[measured] K2SiF6 (demartinite, P63mc, 18 atoms per cell): cell volume V = 254.9 Å³, or 14.16 Å³ per atom
[measured] Nb3NiS6 (P6322, 20 atoms per cell, powder X-ray diffraction): cell volume V = 341.6 Å³, or 17.08 Å³ per atom
[measured] Sm2Ir2O7 (pyrochlore, Fd-3m, Z = 8): cell volume V = 1098 Å³, or 12.48 Å³ per atom
[measured] CaGeP2O8 (C2/c, 48 atoms per cell, 293 K, diffraction): cell volume V = 551 Å³, or 11.48 Å³ per atom